First-principles data

According to r²SCAN+rVV10, praseodymium arsenide (Fm-3m, no. 225) (remark: 4f moments left out) has a net magnetization of 0.00 Bohr magnetons per atom.
According to DFT-r2SCAN, the 193Ir nuclear gamma resonance (NGR) spectrum of Zr4IrCu (I422, no. 97) has an Ir isomer shift relative to Ir metal of 2.44 mm/s.
According to DFT-r2SCAN, a (01-18)-oriented Ti3Co4Ga surface (R-3m, no. 166) has a γ_surf of 2.37 J m⁻².
According to r²SCAN+rVV10, the hexagonal PdTe(10-10)/tetragonal MoSi2(101) interface has an interface separation energy of 1.86 J m⁻², a minimum interfacial distance of 2.33 angstrom and a contact potential difference Φ(PdTe) − Φ(MoSi2) of -0.16 eV.
According to DFT-r2SCAN, Rb3YNb2O8 (P-3m1, no. 164) has a net magnetization of 0.00 Bohr magnetons per atom.
According to DFT-r2SCAN, YNbNi10 (Pmmm, no. 47) has a n(Y 4d) per atom summed over filled states of 2.3, a centroid of the occupied Y 4d PDOS (E_F = 0) of -2.82 eV, a n(Nb 4d) per atom summed over filled states of 4.2, a centroid of the occupied Nb 4d PDOS (E_F = 0) of -2.93 eV, a n(Ni 3d) per atom summed over filled states of 8.8 and a centroid of the occupied Ni 3d PDOS (E_F = 0) of -2.17 eV.
At the r²SCAN+rVV10 level, C6H16Ag2Cl4N2 (P21/c) shows a Bader partial charge averaged over Ag sites of 0.54 e, a Bader partial charge averaged over C sites of 0.17 e, a Bader partial charge averaged over N sites of -1.11 e, a Bader partial charge averaged over H sites of 0.17 e and a Bader partial charge averaged over Cl sites of -0.67 e.
At the DFT-r2SCAN level, La3ScP5 (P63/mcm, no. 193) shows a volume-normalised absorption cross-section of a small spherical particle in water over 400–700 nm of 12 μm²/μm³ and a volume-normalised absorption cross-section of a small spherical particle in water over 700–1350 nm of 8.0 μm²/μm³.
According to PET-OMAD-S (machine-learned potential), potassium tantalate (Pm-3m, no. 221) (-2% uniaxial strain along [111]) has a frequency of the lowest Γ-point optical mode (negative values denote imaginary frequencies) of 114.6 1/cm, a mean phonon thermal conductivity κ_ph at a temperature of 300 K of 15.96 W/mK, a phonon thermal conductivity κ_ph in the plane normal to c at 300 K of 16.19 W/mK, a phonon thermal conductivity along the c-axis at 300 K of 15.48 W/mK and a κ_l,avg (300 K, no isotope scattering) of 16.04 W/mK. When unstrained KTaO3 (Pm-3m) is measured, the thermal conductivity is 13.1 W/(m K) (300 K) and the thermal conductivity is 13.4 W/(m K) (300 K, 3-omega).
According to r²SCAN+rVV10, YBi5 (Cmmm, no. 65) has an electric field gradient V_zz at Y of 1.79 ×10²¹ V/m² and an electric field gradient asymmetry η at the yttrium nucleus of 0.66.
At the MS-PBEl level, KErS2 (R-3m, no. 166) (remark: not the ground state) shows a maximum site-projected spin moment of 2.855 μB.
At the r²SCAN+rVV10 level, Ta3SiTe6 (Pnma) shows a sliding energy barrier of 2.56 meV/Å^2 and a sliding barrier ΔE_slide (larger value if there are two inequivalent gaps) of 2.56 meV/Å^2.
At the r²SCAN+D3(BJ)-ATM level, Ba2Pt4Ga3Sb (C222) shows a DOS near E_F (about ±0.4 eV) of 0.383 states/eV per atom.
According to PET-MAD-S 1.6 (machine-learned potential), Y3PdAl5 (P-62m, no. 189) (remark: without LO-TO splitting) has a highest phonon wavenumber at q = 0 (without LO–TO splitting) of 307 1/cm.
At the a dielectric-dependent hybrid with spin–orbit coupling level, the junction between β-Al0.5In0.25Ga1.25O3 and β-Al1.5In0.25Ga0.25O3 on a (−201) β-Al1.25In0.5Ga0.25O3 substrate (remark: this method failed a lab check: barrier for holes) shows a valence band discontinuity ΔE_v (positive if higher in β-Al0.5In0.25Ga1.25O3) of 0.354 eV.
At the HSE06 with spin–orbit coupling level, electron transport in Sc4C3 (I-43d, no. 220) shows a Seebeck coefficient α for a doping density of 1e+18/cm³ at 900 K of -514 uV/K, a Seebeck coefficient α for a doping density of 1e+19/cm³ at 900 K of -529 uV/K, a Seebeck coefficient α for a doping density of 1e+20/cm³ at 900 K of -340 uV/K and a Seebeck coefficient α for a doping density of 1e+21/cm³ at 900 K of -185 uV/K.